Computed values

Task: estimate the HSE06 result for V2O5 in C2/m.
Answer: calculated least direct gap 3.29 eV
Experiment gives V2O5 (Pmmn) a smallest direct gap of 2.3 eV (powder, diffuse reflectance).

Q: What does r2SCAN+U give for Na3CrF6 in P21/c?
A: The isochoric specific heat at 298 K is 0.905 J/(g K).

Task: estimate the r2SCAN+rVV10 result for a-(ZnO)0.535(SnO2)0.302(Ga2O3)0.099(In2O3)0.064 (remark: a learned potential made the glass).
Answer: density 6.028 g/cm³, Young's modulus 108.832 GPa, mean coordination of the cations 4.867, mean bond length 2.020 Å and formation energy -1.730 eV/atom

Q: What does r²SCAN give for monoclinic ZrBaGeO5 in C2/c?
A: The mean electron mass is 0.62 electron masses.

Task: estimate the r2SCAN+SOC result for a neutral Sn-on-Pt antisite defect (SnPt) (next to 3 Pt and 3 Sn) in trigonal SnInPt4Ba2 in P-3m1 (calculated in a cell of 32 atoms).
Answer: density of states within about 0.4 eV of the Fermi level 0.416 states/eV per atom

Task: estimate the r2SCAN with HSE06 band edges result for a vanadium self-interstitial in orthorhombic VBa2N3 in Cmce (remark: further charges may be stable).
Answer: emission width at 300 K (hole capture at charge +2) 0.45 eV

Q: What does r²SCAN give for Ca10(PO4)6S in P-3?
A: The bulk modulus is 90 GPa.

Task: estimate the r²SCAN result for Y2PtAu in Fm-3m.
Answer: states at the Fermi level 0.61 per eV per atom

Task: estimate the r2SCAN+U result for tetragonal AlFeCuO4 in P4122.
Answer: calculated least direct gap 0.83 eV

Q: What does r2SCAN + spin-orbit coupling give for free holes in monoclinic Bi2SiO5 in C2/c (remark: The holes are so heavy that they may hop rather than move in bands, which the calculation assumes)?
A: The Seebeck coefficient at 300 K (doping 1e+18 per cm³) is 740 μV/K, the Seebeck coefficient at 300 K (doping 1e+19 per cm³) is 541 μV/K and the Seebeck coefficient at 300 K (doping 1e+20 per cm³) is 343 μV/K.

Task: estimate the PBEsol result for monoclinic NbAg2CuS3Te in Cm (Cm site ordering, fraction of unlike pairs = 67%).
Answer: volume 25 Å³ per atom

Task: estimate the PBEsol result for BaCa in Pmmn (on the lattice of BaSr).
Answer: mean distance to the nearest neighbour 4.212 Å and mean distance from the Ca site to its 12 nearest neighbours 4.261 Å

Task: estimate the r²SCAN result for hexagonal Co7W in P-6m2.
Answer: colour CIELAB (L*) 84, colour CIELAB (a*) 1, colour CIELAB (b*) -1 and colour CIELAB (C*) 1

Task: estimate the r2SCAN+U+rVV10 result for trigonal VAg2K3Cl9 in P-3m1.
Answer: energy of formation -1.5 eV per atom

Q: What does PBEsol give for cubic InPd3 in Pm-3m ([110] axis strained uniaxially by +0.8%)?
A: The lowest optical phonon at the zone centre (negative if imaginary) is 121.8 cm⁻¹.

Task: estimate the r²SCAN result for hexagonal Ta9Ni2Se6 in P-62m.
Answer: interband ε2 (3 eV) 13 and interband ε2 (5 eV) 11

Q: What does HSE06 give for monoclinic Ti2Mn3Co3O16 in Cm?
A: The calculated band gap is 2.7 eV.

Task: estimate the r2SCAN+rVV10 result for NbSBr3 in C2/c.
Answer: electron mass (normal to the ab plane) 1.3 m_e, electron mass (along a) 13 m_e and electron mass (along b) 14 m_e

Task: estimate the MACE-MPA-0 (machine-learned potential) result for hexagonal Ga3RuMg3Ge2 in P-62m.
Answer: lowest optical phonon at the zone centre (negative if imaginary) 83.48 cm⁻¹

Task: estimate the r²SCAN result for Y2Ni2Cu in Immm.
Answer: mean Bader charge (Y) 1.51 e, mean Bader charge (Ni) -1.13 e and mean Bader charge (Cu) -0.76 e

Q: What does SCAN give for NaCa2CsCl6 in R3 (on the lattice of NaSr2CsCl6)?
A: The calculated band gap is 5.6 eV.

Task: estimate the r²SCAN result for rhombohedral ReCdF6 in R-3.
Answer: mean Bader basin volume (Cd) 14.4 Å³, mean Bader basin volume (Re) 11.6 Å³ and mean Bader basin volume (F) 15.0 Å³

Task: estimate the r²SCAN result for tetragonal AgRhSrGe in P4/nmm.
Answer: energy of formation -0.5 eV per atom

Q: What does r2SCAN+U give for monoclinic Fe2(SeO3)3·H2O in P21/c?
A: The energy above hull is 0.0 meV/atom and the density is 3.75 g/cm³.